We ran r²SCAN on tetragonal MgAg4 (I4/m, No. 87) and found that its α²F-weighted log-average phonon energy from r2SCAN is 13.0 meV and its r2SCAN product λ⟨ω²⟩ of EPC constant and mean square phonon frequency is 50 meV².
When tetragonal Ba2Ag3Ga4Al (P-4m2, No. 115) is calculated with r²SCAN, the intensity reflection coefficient at 450 nm is 50 %, the intensity reflection coefficient at 550 nm is 56 %, the intensity reflection coefficient at 633 nm is 62 % and the intensity reflection coefficient at 650 nm is 62 %.
When Sb2F7 (P21/m) is calculated with HSE06, the theoretical band gap is 5.35 eV.
When CoSi2(110) [Fm-3m]/NbRh3(110) [Pm-3m] is calculated with r2SCAN+rVV10, the W_sep is 4.56 J/m^2, the minimum distance across the interface d_min is 2.34 Å and the contact potential difference Φ(CoSi2) − Φ(NbRh3) is 0.65 eV.
We ran r2SCANh on orthorhombic Mg4ZnS4Te (Imm2, No. 44) and found that its theoretical direct gap E_g,dir is 2.790 eV.
When tetragonal Co2IrGa3 (P4/mmm, No. 123) is calculated with r²SCAN, the absolute local spin moment on Co including SOC is 0.79 Bohr magnetons.
When hexagonal Y3NiGa5 (P-62m, No. 189) is calculated with r²SCAN, the Ga 4p orbital occupancy per atom is 2.3 and the barycentre of the filled part of the Ga 4p band referenced to the Fermi energy is -2.88 eV.
When a Ta(110) [Im-3m]/HfSe2(0001) [P-3m1] stack is calculated with r2SCAN+rVV10 with HSE06 band edges (remark: this method failed a lab check: a barrier's change between two metals on one substrate), the n-type barrier height is 0.14 eV and the p-type barrier height is 0.86 eV.
When a missing zinc atom in trigonal MgZn4Se5 (P3m1, No. 156) (on the 1b lattice site, (x, y, z) = (1/3, 2/3, 0.7)) is calculated with r2SCAN with HSE06 band edges, the (-1/-2) thermodynamic transition level above the valence band edge is 1.17 eV and the (-1/-2) thermodynamic transition level below the conduction band edge is 1.34 eV.
We ran r²SCAN on trigonal Nb3V8W (P3m1, No. 156) and found that its resistivity–mean free path product along the worst axis is 32.3 ×10⁻¹⁶ Ω m².
We ran r2SCAN+U on Ag2CuFeO4 (P2/m) and found that its shear modulus G is 40.4 GPa, its tensile modulus is 111 GPa, its transverse contraction ratio is 0.38, its crystal density is 6.86 g/cm3, its bulk modulus is 142 GPa and its A^U is 6.8.
When tetragonal NbPd12Cu3 (P4/mmm, No. 123) is calculated with r²SCAN, the bare plasma frequency ω_pl is 3.44 eV, the Fermi-surface rms average of v_F is 2.89 ×10⁵ m/s, the ρλ is 15.0 ×10⁻¹⁶ Ω m², the minimum unscreened plasma frequency is 2.33 eV, the maximum plasma frequency is 3.88 eV and the product of resistivity and electron mean free path along the most favourable axis is 12.0 ×10⁻¹⁶ Ω m².
We ran r²SCAN on trigonal Pb3Zr2TiO9 (P3m1, No. 156) and found that its Pb 6s orbital occupancy per atom is 1.8, its barycentre of the filled part of the Pb 6s band referenced to the valence band edge E_v is -5.48 eV, its Pb 6p orbital occupancy per atom is 0.9, its barycentre of the filled part of the Pb 6p band referenced to the valence band edge E_v is -2.92 eV, its Zr 4d orbital occupancy per atom is 1.8 and its barycentre of the filled part of the Zr 4d band referenced to the valence band edge E_v is -3.31 eV.
We ran r2SCAN+rVV10 on trigonal SrSn2Se3 (P-3m1, No. 164) and found that its distance to the convex hull is 71 meV/atom, its crystal binding energy relative to isolated atoms is 3.87 eV/atom, its crystal density is 5.48 g/cm3 and its formation energy per atom including spin-orbit coupling is -1.034 eV/atom.
We ran r²SCAN on tetragonal Zr2Si3 (I-4m2, No. 119) and found that its bulk elastic modulus is 136 GPa.
We ran r2SCAN+rVV10 on tetragonal La2MgSb4 (P-4m2, No. 115) and found that its shear modulus G is 30.1 GPa, its tensile modulus is 76.4 GPa, its transverse contraction ratio is 0.27, its crystal density is 6.13 g/cm3, its bulk modulus is 53.2 GPa and its A^U is 0.50.
When cubic Ta2MoRe (Fm-3m, No. 225) is calculated with r²SCAN, the shear modulus G is 123 GPa and the tensile modulus is 321 GPa.
When ZrIrCu4 (F-43m) is calculated with r²SCAN, the mean Bader basin volume V_Bader of Zr is 12.6 Å³, the mean Bader basin volume V_Bader of Ir is 20.6 Å³ and the mean Bader basin volume V_Bader of Cu is 11.5 Å³.
We ran r2SCAN+SOC on monoclinic Sn5SeS4 (C2/m, No. 12) (remark: The undoped crystal's own electrons and holes change the coefficient by 10 μV/K or more up to 10¹⁹ per cm³ at 300 K, up to 10²⁰ at 600 K and up to 10²⁰ at 900 K, and the second set's often at heavier doping and lower temperature too. Those values, of which some even have their sign reversed, hang on the gap, and on giving electrons and holes the same relaxation time. r2SCAN usually makes a gap too narrow. HSE06 gives these bands a gap of 0.13 eV) and found that its σ/τ at zero doping and T = 300 K is 0.67 ×10¹⁸ per Ω m s, its σ/τ at zero doping and T = 600 K is 5.8 ×10¹⁸ per Ω m s and its σ/τ at zero doping and T = 900 K is 14 ×10¹⁸ per Ω m s.
When rhombohedral CaTi4(AsO4)6 (R-3, No. 148) (at T = 300 K) is calculated with r²SCAN, the phonon frequency below which 50% of the heat is carried is 59 cm⁻¹ and the phonon frequency below which 90% of the heat is carried is 262 cm⁻¹.
We ran spin-polarised G₀W₀@HSE06 on tetragonal TiTaO4 (I41md, No. 109) (start: HSE06) and found that its onset of empty d states above E_C in HSE06-based G0W0 is 0.00 eV.
We ran HISS on orthorhombic C10H6As4Se4 (Fmmm, No. 69) and found that its theoretical direct gap E_g,dir is 0.842 eV.
When monoclinic YScGe2O7 (C2, No. 5) (at T = 300 K) is calculated with r²SCAN, the cubic force at classical thermal amplitudes (% of harmonic) is 15.
When a neutral N vacancy in Ti4Si2CN (P-3m1) (32-atom cell, from the pure elements) is calculated with r2SCAN+D3(BJ) (remark: doubtful), the E_f is 4.65 eV.
We ran r2SCAN+rVV10 with HSE06 band edges on silicon substituting for gallium in wurtzite GaSb (P63mc, No. 186) and found that its (+1/0) thermodynamic transition level above the valence band edge is 0.73 eV and its (+1/0) thermodynamic transition level below the conduction band edge is 0.01 eV.
We ran r²SCAN on GdPd2Ga (Pnma) and found that its Gd 5d contribution to N(E_F) in states per eV per Gd atom is 0.66, its Gd 4f contribution to N(E_F) in states per eV per Gd atom is 0.042, its Pd 4d contribution to N(E_F) in states per eV per Pd atom is 0.20, its Ga 4s contribution to N(E_F) in states per eV per Ga atom is 0.062 and its Ga 4p contribution to N(E_F) in states per eV per Ga atom is 0.60.
We ran r2SCAN+rVV10 on orthorhombic CuGaTeSe (I212121, No. 24) (at T = 300 K) and found that its lattice thermal conductivity is 7.8 W m-1 K-1, its isotopically pure κ_ph is 7.9 W m-1 K-1, its lattice thermal conductivity at a grain size of 100 nm is 3.5 W m-1 K-1, its phonon thermal diffusivity is 4.7 mm²/s, its constant-volume volumetric heat capacity ρc_v is 1.64 MJ/(m³ K) and its heat-capacity-weighted anharmonic linewidth-to-frequency ratio in percent is 1.6.
We ran r²SCAN on a (010)-oriented monoclinic Ni4Au2Si7 surface (C2/m, No. 12) (terminated by Ni4Au2Si7 over Ni4Au2Si7) and found that its work function is 4.92 eV.
We ran r2SCANh+SOC on tetragonal BaInAlTe4 (P4/nbm, No. 125) and found that its theoretical band gap is 1.54 eV.
We ran GFN1-xTB (tight binding) on zinc blende InP (F-43m, No. 216) ((110)-plane biaxial strain: -2.25%) and found that its atomic volume is 26.0 Å3/atom. When unstrained InP (F-43m) is measured, the volume is 25.03 Å³/atom (diffraction).
When BaYIn2 (P4/mmm) is calculated with r²SCAN (remark: metallic, and in good metals electrons carry most of the heat), the bulk modulus divided by modulus of rigidity is 2.16, the longitudinal speed of sound is 3.28 km s⁻¹, the v_t is 1.76 km s⁻¹, the mean sound speed is 1.96 km s⁻¹, the T_D is 184 K and the theoretical minimum κ_L is 0.38 W m-1 K-1.
When Fr2AgMoCl6 (Fm-3m) is calculated with r2SCAN+U+rVV10, the mean Bader effective charge Q_B of Fr is 0.89 e, the mean Bader effective charge Q_B of Ag is 0.68 e, the mean Bader effective charge Q_B of Mo is 1.73 e and the mean Bader effective charge Q_B of Cl is -0.70 e.